formula  symmetry  method  remark  result  expt.
Zr<sub>2</sub>ThCaSb<sub>2</sub>  Pmma, no. 51  r2SCAN+rVV10  the magnetic order is undecided  maximum local moment m<sub>max</sub> 0.29 μ_B; net magnetization 0.09 T; absolute DOS spin polarization at E<sub>F</sub> 4 %  -
PdFe<sub>3</sub>Sm<sub>4</sub>O<sub>12</sub>  P-1, no. 2  DFT-r2SCAN  4f moments left out  maximum local moment m<sub>max</sub> 3.80 μ_B; net magnetization 0.05 T; absolute DOS spin polarization at E<sub>F</sub> 32 %; lowest energy among non-FM spin configurations, referenced to FM -206 meV per magnetic atom  -
UKO<sub>3</sub>  Pm-3m, no. 221  DFT-r2SCAN  -  maximum local moment m<sub>max</sub> 0.92 μ_B; net magnetization 0.00 T; lowest energy among non-FM spin configurations, referenced to FM -15.1 meV per magnetic atom  ordered moment 0.2 μB (for U, low-temperature neutron powder diffraction)
V<sub>2</sub>TiO<sub>6</sub>  P4<sub>2</sub>/mnm, no. 136  DFT-r2SCAN  -  maximum local moment m<sub>max</sub> 0.82 μ_B; net magnetization 0.26 T  -